{"formula": "CuF3", "sg": "R-3c", "xc": "HSE06", "theoretical min. direct gap [eV]": 3.83}
{"formula": "Ac1 K1 Te2", "sg": "Fm-3m, #225", "xc": "r2SCANh", "theoretical min. direct gap [eV]": 1.70, "volumetric mass density [g/cc]": 6.29}
{"formula": "Na3ScO2(N3)2", "sg": "R-3m", "xc": "HSE06", "theoretical min. direct gap [eV]": 5.32, "volumetric mass density [g/cc]": 2.55}
{"formula": "anti-La2O3-type magnesium nitride", "experimental value": "Mg3N2 (Ia-3): band gap 2.8 eV, density 2.71 g/cm³ (specific gravity)", "xc": "HSE06", "theoretical min. direct gap [eV]": 2.84, "volumetric mass density [g/cc]": 2.95, "energy relative to competing phases [meV per atom]": 132}
{"formula": "O3 Rb2 Sn2", "sg": "R-3m, #166", "xc": "HSE06", "theoretical min. direct gap [eV]": 1.66}
{"formula": "rhombohedral Sb2Te3", "sg": "R-3m", "xc": "HSE06", "theoretical min. direct gap [eV]": 0.44}
{"formula": "H2 Mg8 O9", "sg": "P-1, #2", "xc": "r2SCAN+rVV10", "theoretical min. direct gap [eV]": 5.14}
{"formula": "Cu2 Hf1 Se3", "sg": "C2/m, #12", "xc": "r2SCANh", "theoretical min. direct gap [eV]": 1.44, "volumetric mass density [g/cc]": 7.17, "energy relative to competing phases [meV per atom]": -18}
{"formula": "Ce1 La2 O4 Se1", "sg": "P4/mmm, #123", "xc": "HSE06", "theoretical min. direct gap [eV]": 2.20}
{"formula": "ReAlGe", "sg": "I4mm", "xc": "r2SCAN", "theoretical min. direct gap [eV]": 0.81}
{"formula": "La2 O1 Se2", "sg": "P2_1/c, #14", "xc": "HSE06", "theoretical min. direct gap [eV]": 3.01, "volumetric mass density [g/cc]": 6.10, "energy relative to competing phases [meV per atom]": -1}
{"formula": "Li2Ni3RuO8", "sg": "R-3", "xc": "r2SCAN+U", "theoretical min. direct gap [eV]": 0.80}